DFT results

With r2SCAN+U, we obtain for MnIn2CrO6 (space group P1) a number of 3d electrons per chromium atom in filled states of 4.1, an occupied Cr 3d band centre relative to the VBM of -2.29 eV, a number of 2p electrons per oxygen atom in filled states of 5.0 and an occupied O 2p band centre relative to the VBM of -3.36 eV.
Calculations on Ba3Pt2O9 (space group R-3c) (calculated at 300 K) with DFT (r2SCAN) yield a median free path ℓ of the phonons that carry heat of 14 nm, a κ-weighted median phonon speed of 2.0 km/s and a median lifetime of heat-carrying phonons of 7.4 ps.
Calculations on Ca3Cr2O8 (calcium chromate(V)) (space group C2) with r2SCAN+U yield an effective density of states at the valence band edge at 300 K of 4.9e+20 cm⁻³, an E(VB) − E(VB−1) in the spin channel of the valence-band maximum of 0.10 eV and a magnitude of the VBM offset between spin channels of 2.12 eV.
Calculations on a neutral Sr vacancy defect (site 4 of 4) in Sr6IrRh (space group Amm2) (24 atoms/cell) with DFT (r2SCAN) yield a greatest distance moved by any host atom of 0.750 angstrom.
Calculations on V6CrAl (space group Pm-3) with DFT (r2SCAN) yield a vanadium 3d density of states at the Fermi energy per eV per vanadium atom of 0.91, a chromium 3d density of states at the Fermi energy per eV per chromium atom of 0.46 and an aluminum 3p density of states at the Fermi energy per eV per aluminum atom of 0.082.
With hybrid DFT (HSE06), we obtain for Na3MgIn3Br8 (space group R-3m) a calculated smallest direct band-gap energy E_g,dir of 3.45 eV and a calculated E_g (with SOC) of 2.82 eV.
Calculations on InGaZnO4 (indium gallium zinc oxide) (space group R3m) ((10-10) in-plane biaxial strain of +1%) with DFT (PBEsol) yield a calculated direct band gap of 1.126 eV. When unstrained InGaZnO4 (R-3m) is measured, the band gap is 3.27 eV (powder, optical gap).
With SevenNet-l3i5 (machine-learned potential), we obtain for CdLa2SiO6 (space group R-3) a ΔE_f of -2.72 eV atom⁻¹.